Simulation summary

* filled skutterudite Fe4LaP12: r2SCAN meta-GGA bulk modulus 164 GPa; vs measured: bulk modulus = 150 GPa (powder, high-pressure synchrotron XRD)
* AlGa2La3 (space group P4/mmm, tetragonal): r2SCAN meta-GGA colour CIELAB (L*) 82, colour CIELAB (a*) -4, colour CIELAB (b*) -2, colour CIELAB (C*) 4